Calculations on a neutral Al-on-Ti antisite (site 3 of 5) in Ti5NbAl2C4 (P3m1) (48-atom cell) with HSE06 yield a density of states within about 0.4 eV of the Fermi level of 0.232 states/eV per atom.

With r2SCAN+U, we obtain for CsCdPuCl6 (No. 74) a band centre from the valence band top (filled shells, Pu 5f) of -0.66 eV, an electrons per atom (filled shells, Cl 3p) of 5.5 and a band centre from the valence band top (filled shells, Cl 3p) of -2.68 eV.

Calculations on In5S7(110) (No. 12) (7.2 Å thick layer) with MS-B86bl yield a surface electron affinity of 4.72 eV.

With HSE06, we obtain for Ni2InSb (No. 187) an energy of formation of -0.25 eV per atom.

With HSE06+D3(BJ), we obtain for GaS (R-3m) a calculated smallest direct gap of 2.623 eV. Measurements on GaS (3-layer polytype, R-3m) find a band gap of 2.55 eV (film, room-temperature photoluminescence).

With r²SCAN, we obtain for Pd4PtSn10 (No. 166) a reflectance (450 nm) of 63 %, a reflectance (550 nm) of 67 %, a reflectance (633 nm) of 63 % and a reflectance (650 nm) of 62 %.

With r2SCAN+U, we obtain for ScCrTeO6 (No. 163) an energy of formation of -2.33 eV per atom.

Calculations on CaYCuGa (No. 216) with r²SCAN yield a plasma frequency of 4.78 eV, a rms Fermi velocity of 5.76 ×10⁵ m/s and a resistivity times mean free path of 13.3 ×10⁻¹⁶ Ω m².

Calculations on Sc2ZrZn (No. 123) with WC (remark: doubtful) yield a mean Fermi velocity of 2.243 10⁵ m/s.

With r²SCAN, we obtain for TiPtCuIn (No. 216) a bulk modulus of 163 GPa.

With r2SCAN+rVV10, we obtain for 3R-molybdenum(IV) sulfide a thermal expansion at 300 K (a) of 6.0 ppm/K, a thermal expansion at 300 K (b) of 6.0 ppm/K and a thermal expansion at 300 K (c) of 10.5 ppm/K. In the lab, MoS2 (hexagonal, P63/mmc) shows a linear thermal expansion coefficient of 1.9 10⁻⁶/K (in the basal plane, 300 to 1000 K) and a linear thermal expansion coefficient of 8.65 10⁻⁶/K (along c, 300 to 1000 K).

Calculations on La6Ti3O5Se9(201) (No. 12) (O-terminated, with La, half a plane of Se and La beneath and, on the other side, terminated by half a plane of Se, with Ti, 2 Se and TiSe beneath) with r²SCAN yield a mean surface energy of 0.74 J/m² and a mean tensile surface stress averaged over directions of 0.8 N/m.

Calculations on ZnBe2S3(100) (No. 43) (S-terminated, with ZnBe2S beneath, from the bulk band edges) with r²SCAN yield a surface electron affinity of 2.98 eV.

Calculations on Li2FeV(PO4)2 (No. 11) with r2SCAN+U shifted to the HSE06 gap yield an onset of direct absorption at 1 per μm of 3.50 eV, a calculated onset above band gap of 0.11 eV, an onset of direct absorption at 10 per μm of 3.68 eV, a direct absorption at 589 nm of 0.00 per μm and an efficiency of an ideal solar cell 0.5 μm thick by direct absorption of 1.0 %.

With r2SCAN+SOC, we obtain for p-type conduction in CaZrN2 (No. 166) (remark: The undoped crystal's own electrons and holes change the coefficient by 10 μV/K or more up to 10¹⁸ per cm³ at 900 K, and the second set's often at heavier doping and lower temperature too. Those values hang on the gap, and on giving electrons and holes the same relaxation time. r2SCAN usually makes a gap too narrow. HSE06 gives these bands a gap of 1.38 eV) a highest power factor over relaxation time (300 K) of 6.4 ×10¹⁰ W/(m K² s), a highest power factor over relaxation time (600 K) of 20 ×10¹⁰ W/(m K² s) and a highest power factor over relaxation time (900 K) of 48 ×10¹⁰ W/(m K² s).

With HSE06, we obtain for RbNa2Au3BiP (No. 160) a volume of 26.6 Å³ per atom.

With r2SCAN+U, we obtain for Cu3Mn2O8 (No. 2) an electron density of states mass of 6.5 m_e, an effective density of conduction states at 300 K of 4.1e+20 per cm³, a distance to the next conduction band of its spin of 0.08 eV, a hole mass of 4.7 m_e, a hole density of states mass of 7.3 m_e and an effective density of valence states at 300 K of 4.9e+20 per cm³.

With r2SCAN+rVV10, we obtain for Ge2Se5 (No. 5) an energy of formation of -0.24 eV per atom.

With r²SCAN, we obtain for Li4SnC4 (No. 164) a volume of 14.8 Å³ per atom.

Calculations on Na4LiBi5 (No. 123) with r2SCAN+rVV10 yield a states at the Fermi level per eV per atom of its element (Bi 6s) of 0.031 and a states at the Fermi level per eV per atom of its element (Bi 6p) of 0.58.

With r²SCAN, we obtain for TlPa(BO3)2 (No. 15) an energy above hull of 42 meV/atom, a cohesive energy of 6.55 eV/atom, a density of 6.17 g/cm³ and a formation energy with spin-orbit coupling of -2.751 eV/atom.

With r2SCAN with HSE06 band edges, we obtain for lithium incorporated on the magnesium sublattice in Mg3HgO4 (No. 65) (Wyckoff position 4f (0.25, 0.25, 0.5), chemical potentials set by the host's decomposition products) (remark: further charges may be stable) a formation energy with Fermi level in mid gap of -0.23 eV.

Calculations on electrons in Ruddlesden-Popper Ba2ZrO4 (I4/mmm) with r2SCAN+SOC yield a Seebeck coefficient at 900 K (doping 1e+18 per cm³) of -626 μV/K, a Seebeck coefficient at 900 K (doping 1e+19 per cm³) of -427 μV/K, a Seebeck coefficient at 900 K (doping 1e+20 per cm³) of -231 μV/K and a Seebeck coefficient at 900 K (doping 1e+21 per cm³) of -82 μV/K.

With r2SCAN+U, we obtain for PbFe3(P2O7)2 (No. 14) a gap slope with pressure of -15.8 meV/GPa, a calculated gap slope with log volume of 1.51 eV, a calculated least direct gap slope with log volume of 1.33 eV, a log moment slope with log volume of 0.01 and a hydrostatic bulk modulus of 95.6 GPa.